Computed values

According to rigid-ion Morse (force field), ordered Sr0.5Ca0.5Mg2O3 [C2/m, no. 12] has a V/N of 12 Å^3/atom.
At the GGA-PBEsol level, NiSi2P3 [Imm2, no. 44] shows a V/N of 17 Å^3/atom.
According to r²SCAN+rVV10, La6Co2Ir [P-31m, no. 162] has a V/N of 32 Å^3/atom.
At the GGA-PBEsol level, MgAl2ZrO6 [P-3m1, no. 164] shows a V/N of 11 Å^3/atom.
At the MACE-MPA-0 (machine-learned potential) level, rhombohedral GeTe (uniaxial strain ∥ [1-100]: +0.5%) shows a V/N of 29 Å^3/atom. As measured, unstrained GeTe (Fm-3m) has a volume of 27.16 Å³/atom (diffraction).
According to r²SCAN, ZnScNb2N5 [C2/m, no. 12] has a V/N of 12 Å^3/atom.
At the MS2 level, Tl2SnS3 [C2/m, no. 12] shows a V/N of 28 Å^3/atom. Experiment gives it a volume of 27.15 Å³/atom (diffraction).
According to optB88-vdW, B8 BaO has a V/N of 21 Å^3/atom.
According to GGA-PBEsol, BeZn4SSe4 [R3m, no. 160] has a V/N of 21 Å^3/atom.
At the GGA-PBEsol level, SrTaBiO6 [P312, no. 149] shows a V/N of 15 Å^3/atom.
At the r²SCAN+rVV10 level, C28H26N4S4 [P-1, no. 2] shows a V/N of 10 Å^3/atom. As measured, C28H26N4S4 (P-1) has a volume of 10.55 Å³/atom (133 K, diffraction).
According to r²SCAN, SrNiRuB2 [I-4m2, no. 119] has a V/N of 15 Å^3/atom.
According to r²SCAN, CoPd5Ge3 [Amm2] has a V/N of 15 Å^3/atom.
At the r²SCAN level, Pd4Au2Al [P1] shows a V/N of 15 Å^3/atom.
At the r²SCAN level, Sc4Os3In [Cmmm, no. 65] shows a V/N of 18 Å^3/atom.
According to PET-OMat-S (machine-learned potential), PtPd2Al [P4/mmm, no. 123] has a V/N of 15 Å^3/atom.